Computed values

| Crystal | Space group | System | Functional | Remark | Result | experiment |
|---|---|---|---|---|---|---|
| Ba3NbFe2S9 | P-3m1 | - | mBEEF | - | net magnetic moment 0.58 μB per atom | - |
| NbTa2VC2 | Pm | - | r2SCAN+SOC | - | density of states within about 0.2 eV of the Fermi level 0.298 states/eV per atom | - |
| A15 Cr3Si | - | - | PBE0 | in the listed cell's axes, as a mean over any domains of the calculated R-3c structure | elastic constant C11 179 GPa; elastic constant C12 57.8 GPa; elastic constant C13 57.8 GPa; elastic constant C33 179 GPa; elastic constant C44 85.0 GPa; elastic constant C66 85.0 GPa | C11 415.5 GPa (single crystal, ultrasonic wave speeds), C12 98.7 GPa, C44 128.7 GPa (single crystal, ultrasonic wave speeds) |
| Rb2Ce2MgSe6 | C2/m | - | hybrid DFT (HSE06) | - | calculated least direct gap 2.05 eV; calculated band gap with spin-orbit coupling 1.82 eV; calculated least direct gap with spin-orbit coupling 1.84 eV | - |
| Mn3Fe2Co (010) surface | Cmm2 | 7.9 Å thick film | DFT (PBEsol) | doubtful | net magnetic moment 1.54 μB per atom | - |
| KAgCO3 | Pcca | - | DFT (r2SCAN) | - | elastic constant (C11) 61.3 GPa; elastic constant (C12) 33.1 GPa; elastic constant (C13) 14.1 GPa; elastic constant (C22) 126 GPa; elastic constant (C23) 20.3 GPa; elastic constant (C33) 60.0 GPa | - |
| PdTeBr2 | P-1 | - | r2SCAN+rVV10 | - | mean electron effective mass 0.61 electron masses | - |
| ordered Hg0.125Cd0.875Te | F-43m | interstitial tellurium, under the most favorable growth conditions for the defect | r2SCAN+rVV10 with HSE06 band edges | - | formation energy with Fermi level in mid gap 1.73 eV | - |
| kotulskite (PdTe) | P6_3/mmc | (0001) slab, a half layer of Te termination above Pd | DFT (r2SCAN) | - | work function 4.94 eV | - |
| NiUO4 | Imma | - | r2SCAN+U shifted to the HSE06 gap | - | onset of direct absorption at 1 per μm 3.50 eV; calculated onset above band gap 0.23 eV; onset of direct absorption at 10 per μm 3.91 eV; direct absorption at 589 nm 0.00 per μm; efficiency of an ideal solar cell 0.5 μm thick by direct absorption 1.3 % | - |
| ScTa2Co9 | R-3m | - | DFT (r2SCAN) | - | resistivity times mean free path along worst axis 18.6 ×10⁻¹⁶ Ω m²; spin polarisation of current 34 % | - |
| UPdGa | P-62m | - | DFT (r2SCAN) | - | mean Bader basin volume (U) 21.5 Å³; mean Bader basin volume (Pd) 21.0 Å³; mean Bader basin volume (Ga) 17.3 Å³ | - |